When C4 Ge1 Si1 Sn2 (No. 115) (superlattice period 1 + 1) is calculated with PBEsol, the volume is 13 Å³/atom.
We ran r²SCAN on CaPbF$_6$ (calcium hexafluoroplumbate) (No. 225) and found that its density is 3.74 g/cm³ and its cohesive energy is 4.17 eV/atom.
We ran PBEsol on cubic rhenium trioxide (under 10 GPa) and found that its lowest optical phonon at the zone centre (negative if imaginary) is 362.0 cm⁻¹.
When AuBr (P42/ncm) is calculated with a calculation of effective masses (r2SCAN on HSE06+D3's structure, without spin-orbit coupling), the hole mass in the lightest direction is 0.50 mₑ, the hole mass in the heaviest direction is 3.90 mₑ, the density-of-states mass of the holes is 1.38 mₑ, the holes' distance to the next band at their edge is 0.00 eV and the holes' least distance to the next band, among the states near their edge is 0.00 eV.
We ran PBEsol on PbFCl-type SrFCl and found that its elastic constant C33 is 78.68 GPa, its elastic constant C44 is 27.92 GPa, its Poisson's ratio (Hill average) is 0.290, its longitudinal speed of sound in a polycrystal is 4.715 km/s, its transverse speed of sound in a polycrystal is 2.564 km/s and its elastic Debye temperature is 317.5 K. In the lab, it shows a C33 of 76.8 GPa (ultrasonic and Brillouin scattering) and a C44 of 28.7 GPa (ultrasonic and Brillouin scattering).
We ran r²SCAN on Ag1 Cu2 Sn1 (No. 187) and found that its formation energy is 0.2 eV/atom.
When Cu2 Ge1 Mg1 (No. 225) (lattice parameters set to LiCu$_2$Ge values) is calculated with PBEsol, the density of states within about 0.2 eV of the Fermi level is 0.196 states/eV per atom and the mean Fermi velocity is 7.598 10⁵ m/s.
When CaNb2N2 (R-3m) is calculated with PET-MAD, harmonic (on a structure that the potential relaxed and DFT didn't), the lowest optical phonon at Γ (negative if imaginary) by a learned potential is 78 cm⁻¹, the highest phonon at Γ without the LO shift by a learned potential is 609 cm⁻¹, the lowest phonon among the waves that double the cell (negative if imaginary) by a learned potential is 48 cm⁻¹, the most imaginary phonon (negative, or 0 if there is none) by a learned potential is 0 cm⁻¹, the top of the phonon spectrum by a learned potential is 625 cm⁻¹ and the mean phonon frequency by a learned potential is 314 cm⁻¹.
When Cu1 Ru3 (No. 187) is calculated with r²SCAN, the volume is 13 Å³/atom.
We ran r²SCAN on Bi1 Mg2 Na3 O6 (No. 12) and found that its density is 5.09 g/cm³, its energy above competing phases is -15 meV/atom and its cohesive energy is 4.19 eV/atom.
We ran PBEsol against the same mixture on Hf1 O4 Rb2 Sr1 (No. 13) (compare: mixture) and found that its energy in PBEsol above the mixture of its competing phases is 13 meV per atom.
When CsAu2P (P4/nmm) is calculated with r2SCAN+rVV10, the theoretical least direct gap is 0.57 eV.
We ran r²SCAN on C1 Ir1 V3 (No. 221) and found that its largest atomic moment is 0.38 μB, its magnetisation is 0.28 T, its size of the spin polarisation at Fermi level is 20 % and its lead of parallel spins over the best other order is 0.3 meV per magnetic atom.
When zinc-blende AlP (F-43m) is calculated with PET-MAD-S 1.6 (machine-learned potential), the bulk modulus is 80 GPa. In experiments on AlP (F-43m), the bulk modulus is 95 GPa.
When Ge4 Mn8 Sc1 (No. 191) is calculated with r²SCAN, the magnetic moment is 0.5 μB/atom.
When Au1 Bi1 Sr1 (No. 186) is calculated with r²SCAN, the formation energy is -0.8 eV/atom.